Calculated properties

Co3 Ge2 In1 (No. 191) was studied in r²SCAN, where its bulk modulus B equals 134 GPa.

FeGa2Se2S2 (C2) was studied in r²SCAN, where its bulk modulus B equals 45 GPa.

Within r²SCAN, Pd2 Rh1 Y8 (No. 12) is found to have a bulk modulus B of 59 GPa.

B1 S1 (No. 10) was studied in r²SCAN, where its bulk modulus B equals 70 GPa. In the lab, B1 S1 (rhombohedral r-B1 S1, R-3m) shows a bulk modulus of 42.2 GPa (powder, 300 K, synchrotron X-ray diffraction in diamond anvil cell).